Calculated properties

With r2SCAN+rVV10 shifted to the HSE06 gap, we obtain for CsLaBeSe3 (space group Cmcm) a refractive index at 589 nm (along a) of 2.38, a refractive index at 589 nm (along b) of 2.23 and a refractive index at 589 nm (along c) of 2.39.

Calculations on the yttrium copper selenide YCuSe2 (space group #14) with r2SCAN shifted to the HSE06 gap yield a refractive index at 589 nm (along a) of 3.24, a refractive index at 589 nm (perpendicular to the ab plane) of 3.45 and a refractive index at 589 nm (along b) of 3.50.

With r2SCAN+rVV10 shifted to the HSE06 gap, we obtain for MgTcBr6 (space group P-31m) a refractive index at 589 nm (across c) of 2.28 and a refractive index at 589 nm (along c) of 2.39.

Calculations on C16H17NO3S (space group #2) with r2SCAN+rVV10 shifted to the HSE06 gap yield a refractive index at 589 nm (at 50° from c) of 1.60, a refractive index at 589 nm (at 37° from a) of 1.93 and a refractive index at 589 nm (at 28° from b) of 2.01.

With r2SCAN shifted to the HSE06 gap, we obtain for CaMn2PN (space group Cmcm) a refractive index at 589 nm (along a) of 4.83, a refractive index at 589 nm (along b) of 4.61 and a refractive index at 589 nm (along c) of 4.38.

Calculations on BiMnO(PO4) (space group P-1) with r2SCAN+U shifted to the HSE06 gap yield a refractive index at 589 nm (perpendicular to the ab plane) of 1.94, a refractive index at 589 nm (at 40° from b) of 1.98 and a refractive index at 589 nm (at 48° from a) of 2.01.

With r2SCAN shifted to the HSE06 gap, we obtain for scandia (space group #33) a refractive index at 589 nm (along a) of 2.03, a refractive index at 589 nm (along b) of 1.99 and a refractive index at 589 nm (along c) of 1.97. Experiment gives Sc2O3 (Ia-3) a refractive index of 1.96 (polycrystal, at 1060 nm). Experiment gives Sc2O3 (phase not stated) a refractive index of 1.994 (at 589 nm, only one index listed).

Calculations on the calcium yttrium aluminum oxide CaYAl3O7 (space group #35) with r2SCAN shifted to the HSE06 gap yield a refractive index at 589 nm (along a) of 1.75, a refractive index at 589 nm (along b) of 1.72 and a refractive index at 589 nm (along c) of 1.72.

Calculations on Ag3Bi3GeS8 (space group #166) with r2SCAN shifted to the HSE06 gap yield a refractive index at 589 nm (across c) of 4.07 and a refractive index at 589 nm (along c) of 3.68.

With r2SCAN shifted to the HSE06 gap, we obtain for LaTaO4 (space group Cmc21) a refractive index at 589 nm (along a) of 2.15, a refractive index at 589 nm (along b) of 2.12 and a refractive index at 589 nm (along c) of 2.13.

Calculations on DyErO2Te (space group P21/m) with r2SCAN shifted to the HSE06 gap yield a refractive index at 589 nm (perpendicular to the bc plane) of 2.41, a refractive index at 589 nm (along b) of 2.48 and a refractive index at 589 nm (along c) of 2.60.

With r2SCAN shifted to the HSE06 gap, we obtain for Mg2Am3Sb3O14 (space group R-3m) a refractive index at 589 nm (across c) of 2.17 and a refractive index at 589 nm (along c) of 2.03.